[PBEsol+D3] AuNa2H5 (I4mm): E_f = -0.12 eV per atom
[r2SCAN] Al5NiMg (Cmcm): E_f = -0.22 eV per atom
[PBE] zinc tungstate (ZnWO4) (P2/c): E_f = -1.92 eV per atom [expt.: formation enthalpy = -1231 kJ/mol (298 K, Kubaschewski's thermochemical tables)]
[PBEsol] LaPd2SbAs (P4/nmm): E_f = -0.97 eV per atom
[r2SCAN] europium oxysulfate (Eu2O2(SO4)) (C2/c): E_f = -2.58 eV per atom
[HSE06] HfTi3O8 (P2/c): E_f = -3.28 eV per atom
[PBEsol] AuFrS (Cmcm): E_f = -0.71 eV per atom
[r2SCAN] lutetium oxyiodide (LuOI) (P4/nmm): E_f = -2.91 eV per atom
[r2SCAN] Ti2RhCu (I4/mmm): E_f = -0.43 eV per atom
[r2SCAN] Ca2RhCu3Ga4 (P-4m2): E_f = -0.45 eV per atom
[r2SCAN+rVV10] WBaC2 (P1): E_f = 0.03 eV per atom
[r2SCAN] K4LaNb5O15 (C2/m): E_f = -2.90 eV per atom
[r2SCAN+rVV10] SrLa3Te4 (Cmmm): E_f = -1.86 eV per atom
[r2SCAN+rVV10] GaRuMn3Sb5 (P63mc): E_f = -0.13 eV per atom
[PBEsol] CuAu3 (Imm2): E_f = 0.00 eV per atom [expt.: CuAu3 (phase not stated): formation enthalpy = -16.1 kJ/mol (298 K)]
[r2SCAN] Sr3Te4O11 (P-1): E_f = -1.96 eV per atom
[r2SCAN] SmPtCd (P-62m): E_f = -0.95 eV per atom
[r2SCAN] BaGaF5 (P212121): E_f = -3.53 eV per atom
[AM05] Au2CaSiSTe3 (Cm): E_f = -0.43 eV per atom
[r2SCAN] Ba5As (C2/m): E_f = -0.48 eV per atom
[r2SCAN] MoVTi3 (R3m): E_f = -0.05 eV per atom
[r2SCAN+rVV10] VHfSe4 (P2/m): E_f = -1.14 eV per atom
[r2SCAN] ZrZn2GeN4 (Cm): E_f = -0.70 eV per atom
[r2SCAN] La6MgIn (P4/mmm): E_f = -0.14 eV per atom
[r2SCAN+rVV10] GaSe2 (P1): E_f = -0.46 eV per atom
[GAM] BaCaAg2AsP (C2/m) (remark: doubtful: it includes the strain energy of another functional's geometry): E_f = -0.37 eV per atom
[r2SCAN] Ba13La2Ti16O48 (R3m): E_f = -3.42 eV per atom
[r2SCAN] Fe8C (I4/mmm): E_f = 0.05 eV per atom
[r2SCAN] CsRbThGeS4 (P2/m): E_f = -1.48 eV per atom
[r2SCAN] Ga3Pt12Rh (P4/mmm): E_f = -0.33 eV per atom
[MS-PBEl] SnSr6GeO2 (Fm-3m): E_f = -1.42 eV per atom
[PET-MAD-S 1.6 (machine-learned potential)] ordered Sn0.375Si0.125Ge0.5 (Amm2): E_f = 0.09 eV per atom